DFT results

Q: What does DFT (r2SCAN) give for cubic S4TaTl3 (I-43m, #217)?
A: The unit-cell parameter a is 7.755 Å.
In the lab, it shows a = 7.67 Å (diffraction).

Q: What does optB88-vdW give for HoNiSb (F-43m)?
A: The unit-cell parameter a is 6.321 Å.
Experiment gives it a = 6.262 Å (MgAgAs type (half-Heusler)).

Task: estimate the DFT (r2SCAN) result for tetragonal AgCoHf4 (P4/mmm, #123).
Answer: unit-cell parameter a 3.182 Å and cell parameter along the c axis 11.34 Å

Task: estimate the r²SCAN+rVV10 result for PbMgSe2 (Pmmn).
Answer: unit-cell parameter a 4.331 Å, lattice parameter b 4.496 Å, cell parameter along the c axis 11.84 Å, mass density 5.610 g/cm³ and average nearest-neighbor distance 2.679 Å

Task: estimate the DFT (r2SCAN) result for TiIrO4 (I41md).
Answer: unit-cell parameter a 6.509 Å, cell parameter along the c axis 6.002 Å, mass density 7.943 g/cm³ and average nearest-neighbor distance 1.938 Å

Q: What does rVV10 give for monoclinic Ge6Se3SnTe4 (Cm, #8)?
A: The unit-cell parameter a is 7.285 Å, the lattice parameter b is 4.201 Å and the cell parameter along the c axis is 25.62 Å.

Task: estimate the DFT (r2SCAN) result for cubic Mg3Se4Zn (P-43m, #215).
Answer: unit-cell parameter a 5.878 Å

Q: What does DFT (r2SCAN) give for triclinic CaMgMo2N6 (P1, #1) ((010) in-plane biaxial strain of -1%)?
A: The unit-cell parameter a is 3.600 Å, the lattice parameter b is 5.483 Å, the cell parameter along the c axis is 7.346 Å, the mass density is 4.086 g/cm³, the average nearest-neighbor distance is 1.819 Å and the d_min(Ca–first shell) is 2.389 Å.

Q: What does hybrid DFT (HSE06) give for Ru substituting for Si in sinoite (N2OSi2) (12.5% Ru substitution)?
A: The unit-cell parameter a is 9.105 Å, the lattice parameter b is 5.529 Å, the cell parameter along the c axis is 4.885 Å, the mean distance between the dopant and its 4 nearest neighbours is 1.899 Å and the ΔV_atom/V_atom is 3.402 %.

Task: estimate the optB86b-vdW result for tetragonal As2Na2OTi2 (I4/mmm, #139).
Answer: unit-cell parameter a 4.044 Å and cell parameter along the c axis 15.201 Å
Experimentally, it has a = 4.07, c = 15.288 Å.

Q: What does hybrid DFT (HSE06) give for tetragonal Ba2O6SnZr (P4/mmm, #123)?
A: The unit-cell parameter a is 4.168 Å, the cell parameter along the c axis is 8.272 Å, the mass density is 6.708 g/cm³ and the average nearest-neighbor distance is 2.237 Å.

Task: estimate the DFT (r2SCAN) result for rhombohedral Cd2MgTe7Zn4 (R3m, #160).
Answer: unit-cell parameter a 4.438 Å, cell parameter along the c axis 76.69 Å, mass density 5.347 g/cm³, average nearest-neighbor distance 2.684 Å, d_min(Te–first shell) 2.644 Å and d_max from Te to its first coordination shell 2.826 Å

Q: What does hybrid DFT (HSE06) give for Cs2MnF5 (P4/mmm)?
A: The unit-cell parameter a is 6.474 Å, the cell parameter along the c axis is 4.269 Å, the mass density is 3.858 g/cm³ and the average nearest-neighbor distance is 2.218 Å.
Experiment gives it a = 6.42, c = 4.229 Å (298 K, X-ray diffraction).

Q: What does DFT (r2SCAN) give for monoclinic N2TiZr (C2, #5) ((010) in-plane biaxial strain of -4.5%)?
A: The unit-cell parameter a is 10.36 Å, the lattice parameter b is 6.487 Å, the cell parameter along the c axis is 5.166 Å, the mass density is 6.778 g/cm³, the average nearest-neighbor distance is 2.089 Å and the d_min(Ti–first shell) is 2.043 Å.

Q: What does DFT (r2SCAN) give for orthorhombic Cr2Hf3Si4Ti (Amm2, #38) (ε_[100] = -1%, uniaxial)?
A: The unit-cell parameter a is 3.716 Å, the lattice parameter b is 9.188 Å, the cell parameter along the c axis is 9.015 Å, the mass density is 8.628 g/cm³, the average nearest-neighbor distance is 2.478 Å and the d_min(Ti–first shell) is 2.515 Å.

Q: What does RPBE give for orthorhombic C3Cr7?
A: The unit-cell parameter a is 4.532 Å, the lattice parameter b is 6.937 Å and the cell parameter along the c axis is 12.143 Å.
Experimentally, it has a = 4.526, b = 7.01, c = 12.142 Å (diffraction, on the paper's own axes).

Task: estimate the DFT (r2SCAN) result for InGa5P2Sb4 (P3m1) (-1.5% biaxial strain in the (0001) plane).
Answer: unit-cell parameter a 4.149 Å, cell parameter along the c axis 21.11 Å, mass density 5.341 g/cm³, average nearest-neighbor distance 2.525 Å, d_min(P–first shell) 2.366 Å and d_max from P to its first coordination shell 2.495 Å

Task: estimate the DFT (r2SCAN) result for Mo ((111) in-plane biaxial strain of -0.8%).
Answer: unit-cell parameter a 3.141 Å, mass density 10.28 g/cm³, average nearest-neighbor distance 2.711 Å, d_min(Mo–first shell) 2.711 Å, d_max from Mo to its first coordination shell 2.749 Å and out-of-plane strain ε⊥ for the (111) orientation 0.775 %
Experimentally, unstrained Mo (bcc, Im-3m) has a density of 10.28 g/cm³ (293 K). Experimentally, unstrained Mo (body-centred cubic, Im-3m) has a = 3.147 Å.

Task: estimate the DFT (r2SCAN) result for orthorhombic B4Ta3 (Immm, #71).
Answer: unit-cell parameter a 3.136 Å, lattice parameter b 3.289 Å, cell parameter along the c axis 14.02 Å, mass density 13.46 g/cm³ and average nearest-neighbor distance 2.065 Å
Measurements on B4Ta3 (Immm) find a = 3.133 Å (on the paper's own axes) and a density of 13.5 g/cm³ (D7b, orthorhombic).

Task: estimate the DFT (r2SCAN) result for cubic AlMgNiPt (F-43m, #216).
Answer: unit-cell parameter a 6.036 Å, mass density 9.214 g/cm³ and average nearest-neighbor distance 2.614 Å

Task: estimate the DFT (r2SCAN) result for Ga substituting for Si in trigonal Ge8SiSn3 (P3m1, #156) (1/4 substitution).
Answer: unit-cell parameter a 4.139 Å, cell parameter along the c axis 20.66 Å, mean distance between the dopant and its 4 nearest neighbours 2.483 Å and ΔV_atom/V_atom 0.008 %

Task: estimate the DFT (PBEsol) result for wurtzite GaAs (P63mc).
Answer: unit-cell parameter a 3.991 Å, cell parameter along the c axis 6.580 Å, mass density 5.292 g/cm³, average nearest-neighbor distance 2.449 Å and mean separation ⟨d⟩ between arsenic and its 4 closest neighbors 2.452 Å
Measurements on GaAs (P63mc) find a = 3.989, c = 6.564 Å (powder). Measurements on GaAs (phase not stated) find a density of 5317 kg/m³ (4 K).

Q: What does r²SCAN+rVV10 give for C10H22MnN4O16P4 (P-1)?
A: The unit-cell parameter a is 7.183 Å, the lattice parameter b is 8.696 Å, the cell parameter along the c axis is 9.408 Å, the mass density is 2.019 g/cm³, the average nearest-neighbor distance is 1.179 Å and the d_min(P–first shell) is 1.502 Å.
Measurements on it find a = 7.441, b = 8.566, c = 9.68 Å (single crystal, 153 K, single-crystal X-ray diffraction, on the paper's own axes).

Task: estimate the DFT (r2SCAN) result for trigonal Ba3Cu2Mg2Sb4 (P-3m1, #164).
Answer: unit-cell parameter a 4.683 Å, cell parameter along the c axis 17.75 Å, mass density 5.295 g/cm³ and average nearest-neighbor distance 2.985 Å

Task: estimate the DFT (r2SCAN) result for orthorhombic Ag4GaIn (Cmcm, #63) ((100) in-plane biaxial strain of -1.5%).
Answer: unit-cell parameter a 8.743 Å, lattice parameter b 10.83 Å, cell parameter along the c axis 4.501 Å, mass density 9.604 g/cm³, average nearest-neighbor distance 2.762 Å and d_min(Ga–first shell) 2.627 Å

Task: estimate the r²SCAN+D3 result for Ba9SrTi10O30 (P4).
Answer: unit-cell parameter a 8.852 Å and cell parameter along the c axis 8.105 Å

Q: What does DFT (r2SCAN) give for orthorhombic La2Mn4Sn4Y (Immm, #71) (P = 2 GPa) (remark: not the ground state)?
A: The unit-cell parameter a is 4.664 Å, the lattice parameter b is 7.267 Å, the cell parameter along the c axis is 15.22 Å, the mass density is 6.833 g/cm³, the average nearest-neighbor distance is 2.880 Å and the d_min(Y–first shell) is 3.169 Å.

Task: estimate the DFT (r2SCAN) result for tetragonal CaMg5Sc4 (P4/mmm, #123).
Answer: unit-cell parameter a 3.645 Å and cell parameter along the c axis 18.61 Å

Task: estimate the r²SCAN+D4 result for chalcopyrite P2SnZn.
Answer: unit-cell parameter a 5.631 Å and cell parameter along the c axis 11.280 Å
In experiments on it, a = 5.65, c = 11.3 Å (chalcopyrite, 298 K).

Q: What does DFT (r2SCAN) give for TaP (I41md) (-1% uniaxial strain along [001])?
A: The unit-cell parameter a is 3.330 Å, the cell parameter along the c axis is 11.30 Å, the mass density is 11.23 g/cm³, the average nearest-neighbor distance is 2.519 Å, the d_min(Ta–first shell) is 2.519 Å and the d_max from Ta to its first coordination shell is 2.533 Å.
In the lab, unstrained TaP (I41md) shows a = 3.317, c = 11.33 Å and a density of 11.1 g/cm³ (given as specific gravity).

Q: What does DFT (r2SCAN) give for rhombohedral Pd3Se2 (R32, #155) (P = 2.5 GPa)?
A: The unit-cell parameter a is 6.411 Å, the cell parameter along the c axis is 7.777 Å, the mass density is 8.588 g/cm³, the average nearest-neighbor distance is 2.522 Å, the d_min(Pd–first shell) is 2.522 Å and the d_max from Pd to its first coordination shell is 2.773 Å.

Q: What does r²SCAN+D3(BJ) give for monoclinic C4H8N2OS (P2_1/c, #14) (P = 2 GPa)?
A: The unit-cell parameter a is 3.891 Å, the lattice parameter b is 15.26 Å, the cell parameter along the c axis is 9.355 Å, the mass density is 1.638 g/cm³, the average nearest-neighbor distance is 1.136 Å and the d_min(H–first shell) is 1.010 Å.
In the lab, C4H8N2OS (P21/c) shows a = 5.079, b = 14.342 Å (single crystal, 298 K, single-crystal X-ray diffraction, on the paper's own axes).